When half-Heusler MgNiSb is calculated with DFT-PBEsol, the direction-averaged CLTE at room temperature is 13.14 ppm/°C, the mode-averaged Grüneisen parameter at room temperature is 1.695, the heat capacity at room temperature under constant pressure is 72.33 J/(mol K) and the standard entropy at 298.15 K is 94.89 J/(mol K).
When Nb2VB6 [R-3m, no. 166] is calculated with DFT-PBEsol, the direction-averaged CLTE at room temperature is 5.760 ppm/°C, the mode-averaged Grüneisen parameter at room temperature is 1.671, the heat capacity at room temperature under constant pressure is 146.07 J/(mol K) and the standard entropy at 298.15 K is 112.68 J/(mol K).
We ran DFT-PBEsol on B2 CaPd and found that its direction-averaged CLTE at room temperature is 18.00 ppm/°C, its mode-averaged Grüneisen parameter at room temperature is 1.777, its heat capacity at room temperature under constant pressure is 50.02 J/(mol K) and its standard entropy at 298.15 K is 83.60 J/(mol K).
Experiment gives Au (Fm-3m) a linear thermal expansion coefficient of 14.2 10⁻⁶/K (annealed), a Grüneisen parameter of 2.9 (298 K, from compiled expansion), a heat capacity of 25 J/(mol K) (293 K) and a standard entropy of 47.4 J/(mol K) (fcc, 298.15 K). We ran DFT (LDA) on Au [Fm-3m] and found that its direction-averaged CLTE at room temperature is 13.45 ppm/°C, its mode-averaged Grüneisen parameter at room temperature is 3.183, its heat capacity at room temperature under constant pressure is 25.61 J/(mol K) and its standard entropy at 298.15 K is 47.11 J/(mol K).
We ran DFT-PBEsol on YCu [Pm-3m, no. 221] and found that its direction-averaged CLTE at room temperature is 12.87 ppm/°C, its mode-averaged Grüneisen parameter at room temperature is 1.463, its heat capacity at room temperature under constant pressure is 50.34 J/(mol K) and its standard entropy at 298.15 K is 86.08 J/(mol K).
When Zr3TaC4 [Pm-3m, no. 221] is calculated with DFT-PBEsol, the direction-averaged CLTE at room temperature is 5.874 ppm/°C, the mode-averaged Grüneisen parameter at room temperature is 1.806, the heat capacity at room temperature under constant pressure is 152.16 J/(mol K) and the standard entropy at 298.15 K is 141.28 J/(mol K).
We ran DFT-PBEsol on B2 LuZn [Pm-3m] and found that its direction-averaged CLTE at room temperature is 11.84 ppm/°C, its mode-averaged Grüneisen parameter at room temperature is 1.306, its heat capacity at room temperature under constant pressure is 50.56 J/(mol K) and its standard entropy at 298.15 K is 88.64 J/(mol K).
Experiment gives C (diamond, Fd-3m) at ambient pressure a linear thermal expansion coefficient of 1 10⁻⁶/K (below 500 C), a Grüneisen parameter of 1.1 (293 K, from expansion), a heat capacity of 6.113 J/(mol K) (298 K) and a standard entropy of 0.5829 cal/(mol K) (298 K). When cubic diamond (C) (at 3 GPa) is calculated with DFT-PBEsol, the direction-averaged CLTE at room temperature is 0.981 ppm/°C, the mode-averaged Grüneisen parameter at room temperature is 0.735, the heat capacity at room temperature under constant pressure is 6.233 J/(mol K) and the standard entropy at 298.15 K is 2.371 J/(mol K).
We ran DFT-PBEsol on Sc4As3P [Pm-3m, no. 221] and found that its direction-averaged CLTE at room temperature is 10.24 ppm/°C, its mode-averaged Grüneisen parameter at room temperature is 1.495, its heat capacity at room temperature under constant pressure is 185.60 J/(mol K) and its standard entropy at 298.15 K is 221.36 J/(mol K).
We ran PET-OMAD-S (machine-learned potential) on NaCl-type ScBi and found that its direction-averaged CLTE at room temperature is 14.45 ppm/°C, its mode-averaged Grüneisen parameter at room temperature is 1.673, its heat capacity at room temperature under constant pressure is 49.04 J/(mol K) and its standard entropy at 298.15 K is 80.66 J/(mol K).
When CaMg7Ge4 [P-43m, no. 215] is calculated with PET-OMAD-S (machine-learned potential), the direction-averaged CLTE at room temperature is 17.56 ppm/°C, the mode-averaged Grüneisen parameter at room temperature is 1.428, the heat capacity at room temperature under constant pressure is 286.2 J/(mol K) and the standard entropy at 298.15 K is 375.6 J/(mol K).
In the lab, Rb2Se (Fm-3m) shows a heat capacity of 74.7 J/(mol K) (298.15 K). When cubic Rb2Se is calculated with DFT-PBEsol, the direction-averaged CLTE at room temperature is 28.20 ppm/°C, the mode-averaged Grüneisen parameter at room temperature is 1.344, the heat capacity at room temperature under constant pressure is 76.44 J/(mol K) and the standard entropy at 298.15 K is 155.76 J/(mol K).
Measurements on GaAs (F-43m) at ambient pressure find a linear thermal expansion coefficient of 5.7 10⁻⁶/K (rounded guide value), a Grüneisen parameter of 0.75 (high-temperature value, thermal expansion) and a heat capacity of 46.2 J/(mol K) (298.15 K, evaluated compilation). Measurements on GaAs (zincblende, F-43m) at ambient pressure find a standard entropy of 64.2 J/(mol K) (298.15 K). When GaAs (at 6 GPa) is calculated with DFT-PBEsol, the direction-averaged CLTE at room temperature is 3.192 ppm/°C, the mode-averaged Grüneisen parameter at room temperature is 0.510, the heat capacity at room temperature under constant pressure is 45.94 J/(mol K) and the standard entropy at 298.15 K is 64.08 J/(mol K).
Measurements on AlAs (F-43m) find a linear thermal expansion coefficient of 5.2 10⁻⁶/K (sphalerite, 300 to 1100 K, mean, from lattice parameter data), a Grüneisen parameter of 0.66 (high-temperature value, thermal expansion), a heat capacity of 46 J/(mol K) (single crystal) and a standard entropy of 60.25 J/(mol K) (298.15 K). We ran PET-OMAD-S (machine-learned potential) on AlAs and found that its direction-averaged CLTE at room temperature is 3.954 ppm/°C, its mode-averaged Grüneisen parameter at room temperature is 0.498, its heat capacity at room temperature under constant pressure is 44.38 J/(mol K) and its standard entropy at 298.15 K is 56.18 J/(mol K).
When ZrN (Fm-3m) is measured, the linear thermal expansion coefficient is 7.24 10⁻⁶/K (293 to 1373 K, porosity 4.4%), the heat capacity is 40.56 J/(mol K) (300 K) and the standard entropy is 9.29 cal/(mol K) (S(298.15 K) - S(0 K)). When cubic ZrN is calculated with DFT (LDA), the direction-averaged CLTE at room temperature is 5.807 ppm/°C, the mode-averaged Grüneisen parameter at room temperature is 1.759, the heat capacity at room temperature under constant pressure is 39.66 J/(mol K) and the standard entropy at 298.15 K is 36.92 J/(mol K).
As measured, HfB2 (P6/mmm) has a linear thermal expansion coefficient of 6.3 10⁻⁶/K (300 to 1300 K), a heat capacity of 50.1 J/(mol K) and a standard entropy of 10.2 cal/(mol K) (298 K). We ran PET-OMAD-S (machine-learned potential) on AlB2-type HfB2 [P6/mmm, no. 191] and found that its direction-averaged CLTE at room temperature is 4.864 ppm/°C, its mode-averaged Grüneisen parameter at room temperature is 1.148, its heat capacity at room temperature under constant pressure is 50.58 J/(mol K) and its standard entropy at 298.15 K is 45.66 J/(mol K).